cubic AuTa$_{5}$S [F$\bar{4}$3m, #216] by DFT (r2SCAN) -> modulus of rigidity (G) 83 GPa, Young's modulus E 218 GPa
tetragonal Mn$_{3}$Ti$_{2}$Y [P4/mmm, #123] by DFT (r2SCAN) (remark: doubtful) -> ΔH$_{f}$ -0.1 eV per atom
amorphous Ge37Sb29Se26S8 by r2SCAN+rVV10 (remark: a learned potential made the glass) -> density (d) 5.098 g/cc, elastic modulus 33.445 GPa, mean coordination number 3.073, avg. bond length 2.576 angstrom, ΔE$_{f}$ -0.026 eV per atom
cinnabar-type mercury oxide by HSE06+D3 (remark: doubtful: two programs disagree under rev-vdW-DF2) -> calculated electronic band gap 2.7 eV [experimental value: HgO (Pnma): band gap 1.9 eV (powder)]
Sr2ScPt4Al3 [P-4m2] by DFT (r2SCAN) -> imaginary part of the interband dielectric function at 0.5 eV 78, imaginary part of the interband dielectric function at 0.75 eV 49, imaginary part of the interband dielectric function at 1 eV 28, imaginary part of the interband dielectric function at 1.25 eV 23, imaginary part of the interband dielectric function at 1.5 eV 22, imaginary part of the interband dielectric function at 2 eV 12
cubic Pt$_{3}$Sb$_{2}$S$_{2}$ [I2$_{1}$3, #199] by DFT (r2SCAN) -> Pt 5d orbital occupancy per atom 8.8, platinum 5d band centre (filled states only, Fermi level at zero) -3.77 eV, Sb 5s orbital occupancy per atom 1.8, antimony 5s band centre (filled states only, Fermi level at zero) -9.59 eV, Sb 5p orbital occupancy per atom 3.0, antimony 5p band centre (filled states only, Fermi level at zero) -4.06 eV
rutile osmium dioxide, +1.8% shear, axes [110] and [001] by r2SCAN-L -> electronic DOS in a window of about ±0.2 eV centered on the Fermi energy 0.456 states/eV per atom, E$_{strained}$ − E$_{unstrained}$ 1.147 meV/atom, shear stress 1.872 GPa
beta-gallia, Zn$_{\mathrm{Ga}}$ defect, 4i site at (0.09, 0, 0.29) by hybrid DFT (HSE06) (remark: further charges may be stable) -> acceptor ionization energy (0/-1) 0.99 eV, E$_{c}$ − ε(0/-1) 3.22 eV [experimental value: Ga2O3 (β, C2/m): defect level above the valence band 0.79 eV (film, for Zn, deep acceptor, Zn on Ga site, Mg-Zn co-doped, optical absorption)]
Y2PtAu [P21/m] by DFT (r2SCAN) -> stiffness coefficient c$_{11}$ 134 GPa, stiffness coefficient c$_{12}$ 97.6 GPa, stiffness coefficient c$_{13}$ 77.0 GPa, stiffness coefficient c$_{22}$ 138 GPa, stiffness coefficient c$_{23}$ 81.8 GPa, stiffness coefficient c$_{33}$ 124 GPa
tetragonal NiSr$_{2}$H$_{4}$ [I4/mmm, #139] by SevenNet-l3i5+D3(BJ) (machine-learned potential) -> K$_{0}$ 33 GPa
Zn3CoO4 [P3m1], double counting: following, kelvin: 600 by r2SCAN+DMFT at 600 K -> share of the density of states projected onto magnetic ions at the poorer gap edge in dynamical mean-field theory (0 if there is no gap or a wide band sets it) 0.00 %
tetragonal MgP$_{2}$ [P4$_{3}$2$_{1}$2, #96], Se$_{\mathrm{P}}$ defect, 8b site (0.02, 0.02, 0.63) by r2SCAN with HSE06 band edges -> no. of unpaired e⁻ (charge +1) 0.00, no. of unpaired e⁻ (charge 0) 1, no. of unpaired e⁻ (charge -1) 0.00